Computed values

1. Zr2MgN3 (Pnma, #62): r2SCAN meta-GGA energy of formation -1.7 eV/atom
2. ordered Al0.5In0.5P0.25As0.25Sb0.5 (Fmm2, #42), -2% uniaxial strain along [100]: DFT (PBEsol) (remark: without LO-TO splitting) top optical phonon 376 cm-1
3. LaBrCl2 (P21/m, #11): r2SCAN+rVV10 quadrupole coupling size (Br) 51.3 MHz, highest NQR line (Br) 27.5 MHz
4. Ag5Pd6Te (Immm, #71): r2SCAN meta-GGA mean Bader basin volume (Pd) 16.6 Å³, mean Bader basin volume (Ag) 16.1 Å³, mean Bader basin volume (Te) 18.0 Å³
5. MoAcO4 (I41/a, #88): HSE06 hybrid DFT theoretical band gap 1.9 eV
6. Cu3W3MoYO12 (R-3, #148): HSE06 hybrid DFT volume 11 Å³/atom
7. SnCa2S3 (C2/c, #15), on the lattice of Sr2SnS3: HSE06 hybrid DFT theoretical band gap 2.7 eV
8. CrAlO3 (R-3, #148): r2SCAN+U electron mass (in the ab plane) 8.2 m_e, electron mass (along c) 4.0 m_e
9. PaCrF6 (I4/mmm, #139): r2SCAN+U electrons per atom (filled shells, F 2p) 5.5, band centre from the valence band top (filled shells, F 2p) -6.73 eV
10. In2TeS4 (I4/m, #87), (100)-oriented surface, 14.5 Å film: PBEsol+D3(BJ) surface ionization energy 6.0 eV
11. RhSnS3 (P21/m): r2SCAN+rVV10 states at the Fermi level per eV per atom of its element (Rh 4d) 0.36, states at the Fermi level per eV per atom of its element (Sn 5s) 0.31, states at the Fermi level per eV per atom of its element (Sn 5p) 0.19, states at the Fermi level per eV per atom of its element (S 3p) 0.28
12. GaZnAg6 (P-1, #2): r2SCAN meta-GGA plasma frequency 6.88 eV, rms Fermi velocity 9.57 ×10⁵ m/s, resistivity times mean free path 10.8 ×10⁻¹⁶ Ω m², lowest plasma frequency 5.99 eV, highest plasma frequency 7.29 eV, resistivity times mean free path along best axis 9.70 ×10⁻¹⁶ Ω m²
13. CoCu7Sr4Ba4O24 (Cm, #8): r2SCAN meta-GGA mean Bader basin volume (Ba) 19.6 Å³, mean Bader basin volume (Sr) 15.2 Å³, mean Bader basin volume (Cu) 7.3 Å³, mean Bader basin volume (Co) 6.6 Å³, mean Bader basin volume (O) 11.5 Å³
14. Si0.514B0.486:H glass (28 at.% H, 2.081 g/cc): r2SCAN+rVV10 (remark: a learned potential made the glass; this method failed its lab check; its conductivities tend to be low) Allen-Feldman thermal conductivity (600 K) 0.584 W/(m K)
15. FeBr2 (P-3m1): r2SCAN meta-GGA net moment 1.3 μB/atom; vs measured: saturation moment per atom = 1.416 μB (in a saturating field, 4.2 K, magnetization above the metamagnetic transition at 3.15 T)
16. TlBr2I (P63/mmc, #194): HSE06 hybrid DFT mean electron mass 0.79 m_e